Sc2ZrCo3(110) slab (P4/mmm), thickness t = 8.8 Å by PBEsol+DMFT => electronic heat capacity coefficient γ 15.828 mJ/(mol K²)
BaIrRh2In4 (R-3m), under biaxial strain of +3% in the (11-20) plane by PBEsol+DMFT => electronic heat capacity coefficient γ 11.432 mJ/(mol K²)
Ag4AuIn (Cmmm) by r²SCAN => energy above hull 16 meV/atom, cohesive energy 2.97 eV/atom, states at Fermi level 0.27 per eV per atom, unenhanced Sommerfeld coefficient 3.90 mJ/(mol K²), density 11.41 g/cm³, formation energy with spin-orbit coupling -0.085 eV/atom
trinickel disulphide (Ni3S2) (P-421m) by r²SCAN => energy above hull 40 meV/atom, cohesive energy 4.37 eV/atom, states at Fermi level 0.67 per eV per atom, unenhanced Sommerfeld coefficient 7.85 mJ/(mol K²), density 5.98 g/cm³; vs measured: Ni3S2 (R32): cohesive energy = 4.3 eV per atom, Sommerfeld coefficient = 8.1 mJ/(mol K²) (at low temperatures, by heat-pulse calorimetry); Ni3S2 (heazlewoodite, R32): density = 5.82 g/cm³ (directly measured, natural mineral)
YCo2SiAs (I4mm) by PBEsol+DMFT => electronic heat capacity coefficient γ 18.175 mJ/(mol K²)
NiCuH (P4/mmm) by r²SCAN => energy above hull 8 meV/atom, cohesive energy 3.63 eV/atom, states at Fermi level 0.23 per eV per atom, unenhanced Sommerfeld coefficient 1.59 mJ/(mol K²), density 8.51 g/cm³
LaRh2Sn2 (I4/mmm) by r²SCAN => energy above hull 60 meV/atom, cohesive energy 5.02 eV/atom, states at Fermi level 0.61 per eV per atom, unenhanced Sommerfeld coefficient 7.20 mJ/(mol K²), density 8.73 g/cm³, formation energy with spin-orbit coupling -0.753 eV/atom
Ba3Nb2O7 (I4/mmm) by r²SCAN => heat capacity at constant pressure at 300 K 256 J/(mol K), specific heat at 300 K 0.361 J/(g K), electrons part of heat capacity 2 J/(mol K)
Mo2SnS2Se4 (P3m1) by PBEsol+DMFT => electronic heat capacity coefficient γ 1.206 mJ/(mol K²)
glassy (SiO2)0.895(Al2O3)0.072(B2O3)0.033 by r2SCAN+rVV10 (remark: a learned potential made the glass) => vibrational entropy at 300 K 1.71 k_B per atom, zero-point energy 105 meV/atom
ZrMo2 Laves phase by r²SCAN => energy above hull 0.0 meV/atom, cohesive energy 5.78 eV/atom, states at Fermi level 0.50 per eV per atom, unenhanced Sommerfeld coefficient 3.54 mJ/(mol K²), density 8.58 g/cm³; vs measured: density = 8605 kg/m³ (C15 Laves, polycrystal, X-ray density)
BaCaSn (Pnma) by r²SCAN => vibrational entropy (50 K) 25.8 J/(mol K), vibrational entropy (100 K) 61.8 J/(mol K), vibrational entropy (200 K) 108.6 J/(mol K), vibrational entropy (298 K) 137.4 J/(mol K), vibrational entropy (600 K) 189.0 J/(mol K), vibrational entropy (1000 K) 227.1 J/(mol K)
Nd6Pd13Zn4 (Im-3m) by r²SCAN => energy above hull 0.0 meV/atom, states at Fermi level 0.33 per eV per atom, unenhanced Sommerfeld coefficient 17.7 mJ/(mol K²), density 9.39 g/cm³
glassy (Al2O3)0.653(ZrO2)0.347 by r2SCAN+rVV10 (remark: a learned potential made the glass) => vibrational entropy at 300 K 1.73 k_B per atom, zero-point energy 85.6 meV/atom
Mg2Pt5Cu (I4/mmm) by r²SCAN => energy above hull 0.0 meV/atom, cohesive energy 5.07 eV/atom, states at Fermi level 0.56 per eV per atom, unenhanced Sommerfeld coefficient 10.56 mJ/(mol K²), density 15.23 g/cm³, formation energy with spin-orbit coupling -0.579 eV/atom
CaYCu2 (Amm2) by r²SCAN => energy above hull 46 meV/atom, cohesive energy 3.64 eV/atom, states at Fermi level 0.61 per eV per atom, unenhanced Sommerfeld coefficient 5.72 mJ/(mol K²), density 4.75 g/cm³